r²SCAN+rVV10 gives OsTe$_{2}$ (osmium ditelluride) (Pa$\bar{3}$) an E$_{f}$ of -0.15 eV/atom.
PBEsol + SOC gives shandite-type Ni$_{3}$Sn$_{2}$S$_{2}$ (R$\bar{3}$m) an electrical resistivity along the a axis at room temperature of 35 μΩ-cm and a c-axis resistivity at room temperature of 82 μΩ-cm. In experiments on Ni3Sn2S2 (R-3m), the resistivity is 40 μΩ cm (polycrystal, 98% dense, 300 K, Linseis LSR3-800).
HSE06 predicts that V2Al (I4/mmm) has a density of states within about 0.2 eV of the Fermi energy of 0.485 states/eV per atom and an average Fermi velocity of 5.125 10⁵ m/s.
r²SCAN+rVV10 predicts that Sr$_{2}$TeS (R$\bar{3}$m) has an electron mass m* in the basal (ab) plane of 0.39 m_e and an electron effective mass along [001] of 0.41 m_e.
r2SCAN gives AlGe (Imm2) an imaginary dielectric function ε$_{2}$ (interband only) at 3 eV of 20 and an imaginary dielectric function ε$_{2}$ (interband only) at 5 eV of 8.2.
r2SCAN predicts that Co21In2B6 (Fm-3m) has a cobalt 3d occupation number per atom of 7.8, an E$_{F}$-referenced center of mass of the occupied Co 3d partial DOS of -2.52 eV, an indium 5s occupation number per atom of 1.2, an E$_{F}$-referenced center of mass of the occupied In 5s partial DOS of -7.08 eV, an indium 5p occupation number per atom of 2.6 and an E$_{F}$-referenced center of mass of the occupied In 5p partial DOS of -3.92 eV.
r²SCAN+rVV10 gives the cubic LaAlO$_{3}$ (110) (distorted by relaxation)/cubic RuAl (110) interface (remark: an idealized interface; this method failed its lab check) a reciprocal of the relaxed-ion interface capacitance per unit area of 0.4 m²/F and a relaxed-ion equivalent oxide thickness change ΔEOT of 0.1 Å.
r²SCAN+rVV10 with HSE06 band edges predicts that the point defect S$_{\mathrm{Al}}$ in Mg$_{2}$Al$_{2}$S$_{5}$ (P$\bar{3}$m1) has a full width at half maximum of the emission band at room temperature for electron capture at charge 0 of 0.51 eV.
r²SCAN+rVV10 gives C$_{5}$H$_{8}$N$_{4}$O$_{3}$ (P2$_{1}$) a carbon 2p occupation number per atom of 2.4, a centroid of the occupied C 2p PDOS (E$_{VBM}$ = 0) of -5.45 eV, a hydrogen 1s occupation number per atom of 0.5, a centroid of the occupied H 1s PDOS (E$_{VBM}$ = 0) of -7.23 eV, an oxygen 2p occupation number per atom of 4.5 and a centroid of the occupied O 2p PDOS (E$_{VBM}$ = 0) of -4.18 eV.
PBE0 gives S$_{\mathrm{O}}$–Mg$_{\mathrm{Hf}}$ in monoclinic hafnium oxide (P2$_{1}$/c) a (2+/0) level relative to the valence band maximum of 2.92 eV and a (0/2−) level relative to the valence band maximum of 2.98 eV.
r2SCAN gives Cr$_{3}$RhP$_{4}$ (Pm) a site-projected magnetic moment of Rh of 0.11 Bohr magnetons.
HSE12s predicts that orthorhombic In8TeSeS2 (Pmm2) (1 + 1 superlattice) has a calculated VBM–CBM gap of 0.00 eV.
r²SCAN with the coupling to phonons predicts that TbNiGa (Pnma) has a r2SCAN Sommerfeld coefficient of 6.45 mJ/(mol K²).
BEEF-vdW predicts that Ti4HfSiN2 (P-6m2) has a V/N of 13.6 Å3/atom.
B1WC gives InGa5AsSb5 (P3m1) a calculated minimum direct band gap of 0.816 eV.
PET-OMAD-S (machine-learned potential) gives Hf$_{5}$Ga$_{2}$C$_{3}$ (R$\bar{3}$m) a C$_{44}$ of 106.4 GPa, a Poisson's ratio from the Hill-averaged bulk and shear moduli of 0.214, a longitudinal acoustic velocity (polycrystalline average) of 4.895 km/s, a polycrystalline shear wave velocity of 2.953 km/s and a Debye temperature from elastic wave velocities of 392.1 K.